compound & space group & case & theory & remark & result & measured \\
\hline
aragonite-type SrCO$_3$ & - & - & HSE06+D3 & - & elastic constant C33 111 GPa; elastic constant C44 39.1 GPa; elastic constant C66 28.0 GPa & - \\
amorphous P0.8Be0.2O2.2 on InAlAs2 & - & - & r²SCAN & a learned potential made the glass; this method failed its lab check & insulator density 1.964 g/cm³; insulator's optical permittivity 2.012 & - \\
BaCuPS4 & I-4 & - & HISS & - & calculated band gap 3.88 eV & - \\
Zn$_5$SSe$_3$Te & R3m, rhombohedral & - & r²SCAN & - & mean electron mass 0.14 electron masses & - \\
orthorhombic CaZrO3 & Pnma & - & rVV10 & - & bulk modulus 153 GPa & bulk modulus 154 GPa (GdFeO3-type perovskite, isothermal, from high-pressure compression) \\
amorphous Ge34Si31Se35 & - & - & r2SCAN+rVV10 & a learned potential made the glass & harmonic heat capacity (100 K) 0.226 J/(g K); harmonic heat capacity (150 K) 0.290 J/(g K); harmonic heat capacity (200 K) 0.329 J/(g K); harmonic heat capacity (250 K) 0.352 J/(g K); harmonic heat capacity (300 K) 0.367 J/(g K); harmonic heat capacity (400 K) 0.384 J/(g K) & - \\
La$_3$Ag$_3$Sb$_4$ & I$\bar{4}$3d, cubic & - & r2SCAN+rVV10 & - & nearest neighbours (Ag–Sb) 2.84 Å; nearest neighbours (La–Ag) 3.12 Å & - \\
Ti$_5$MoGa$_2$ & P$\bar{4}$m2, tetragonal & - & r²SCAN & - & quadrupole coupling size (Ga) 3.98 MHz; highest NQR line (Ga) 2.05 MHz & - \\
ErScS$_3$ & Pnma, orthorhombic & - & HSE & 4f levels left out & calculated band gap 2.70 eV & - \\
Sc4P3Se & Pm-3m & on the lattice of Sc4As3Se & SCAN+rVV10 & - & density of states within about 0.2 eV of the Fermi level 0.220 states/eV per atom & - \\
Nb$_3$VSe$_8$ & R$\bar{3}$m, rhombohedral & - & r2SCAN+rVV10 & - & volume 22.4 Å³ per atom & - \\
Ba$_3$Au$_8$Zn$_3$ & C2/m, monoclinic & - & r²SCAN & - & calculated band gap 0.00 eV & - \\
BaSr$_2$Pd$_2$ & Cmc2$_1$, orthorhombic & - & r2SCAN+rVV10 & metallic, and in good metals electrons carry most of the heat & bulk over shear modulus 2.55; longitudinal sound speed 2.79 km/s; transverse sound speed 1.42 km/s; mean sound speed 1.59 km/s; Debye temperature 146 K; minimum lattice thermal conductivity 0.30 W/(m K) & - \\
Cmcm DyCl3(001) on Pnnm OsSb2(010) & - & - & r2SCAN+rVV10 & - & work of separation 0.48 J/m²; shortest distance across 2.55 Å; interface dipole 0.30 eV & - \\
Co2Fe3Sn(PO4)6 & P1 & - & r2SCAN+U & - & net moment 0.06 μB per atom & - \\
Pt$_5$Ga$_3$ & Pbam, orthorhombic & under uniaxial strain of -2% in the [001] direction & PET-MAD-S 1.6 (machine-learned potential) & - & volume 15.0 Å³ per atom & unstrained Pt5Ga3 (Cmmm): volume 14.74 Å³/atom (diffraction) \\